the Zr-Ir-In compound Zr2IrIn (space group P4/mmm, no. 123) was studied in r2SCAN meta-GGA, where its volume equals 19.9 Å³/atom. Within GGA-PBEsol, O12Se4SnTi (space group P-1, no. 2) is found to have a volume of 14.4 Å³/atom. Hf3OSi (space group Cmcm, no. 63) (at 4.5 GPa) was studied in PET-MAD-S 1.6 (machine-learned potential), where its volume equals 15.3 Å³/atom. calcium copper nitride (Ca5Cu2N4) (space group P4/ncc, no. 130) was studied in r2SCAN+rVV10, where its volume equals 17.6 Å³/atom. Pb2MnF11 (space group Ibam) was studied in r2SCAN meta-GGA, where its volume equals 14.5 Å³/atom. calcium cerium vanadium oxide (CaCe3V4O16) (space group P-4m2, no. 115) was studied in r2SCAN+U, where its volume equals 14.2 Å³/atom. Within r2SCAN meta-GGA, iron cobalt germanide (Fe12CoGe3) (space group Pm-3m, no. 221) is found to have a volume of 12.0 Å³/atom. the Ni-Pd compound Ni5Pd4 (space group I4/mmm, no. 139) was studied in r2SCAN meta-GGA, where its volume equals 12.7 Å³/atom. the Mg-Ti-Ru compound MgTi3Ru4 (space group R-3m, no. 166) (+2% biaxial strain in the (0001) plane) was studied in PET-OMat-S (machine-learned potential), where its volume equals 15.0 Å³/atom. sodium scandium silver chloride (NaScAg2Cl6) (space group R3, no. 146) was studied in SevenNet-l3i5 (machine-learned potential), where its volume equals 25.0 Å³/atom. Ba6BrI3P2 (space group C2/m, no. 12) was studied in r2SCAN+rVV10, where its volume equals 38.9 Å³/atom. Experiment gives unstrained C2Y (I4/mmm) a volume of 13.95 Å³/atom (diffraction). Within HSE06 hybrid DFT, tetragonal C2Y (space group I4/mmm, no. 139) (-1% uniaxial strain along [110]) is found to have a volume of 13.7 Å³/atom. Within GGA-PBEsol, the Ti-Ta-Mo compound TiTa4Mo (space group F-43m, no. 216) is found to have a volume of 17.9 Å³/atom. Within r2SCAN meta-GGA, calcium molybdenum oxide (Ca3MoO5) (space group P21/c, no. 14) is found to have a volume of 13.4 Å³/atom. Within r2SCAN meta-GGA, Cu3SeS2 (space group P-3m1) is found to have a volume of 17.7 Å³/atom. Experimentally, O6P2Zn (Cc) has a volume of 13.17 Å³/atom (293 K, diffraction). Within HSE06 hybrid DFT, beta-O6P2Zn is found to have a volume of 13.8 Å³/atom. KSbPo2 (space group C2/c) was studied in r2SCAN+rVV10, where its volume equals 40.7 Å³/atom. yttrium silver antimonide (YAgSb2) (space group P4/nmm, no. 129) was studied in r2SCAN meta-GGA, where its volume equals 24.6 Å³/atom. Within r2SCAN meta-GGA, yttrium magnesium rhodium germanide (Y2MgRh3Ge4) (space group P-4m2, no. 115) is found to have a volume of 18.2 Å³/atom. Within r2SCAN meta-GGA, CaMgPt (space group Pnma) is found to have a volume of 21.6 Å³/atom. RbInTe2 (space group C2/c) was studied in r2SCAN+rVV10, where its volume equals 40.6 Å³/atom. Within r2SCAN meta-GGA, the Zr-Ir-Sn compound Zr6IrSn2 (space group P-62m, no. 189) is found to have a volume of 22.0 Å³/atom. At3V (space group P63/mcm, no. 193) was studied in r2SCAN+rVV10, where its volume equals 37.4 Å³/atom. Within GGA-PBEsol, nickel copper germanide (Ni3Cu2Ge) (space group Cmmm, no. 65) is found to have a volume of 11.1 Å³/atom.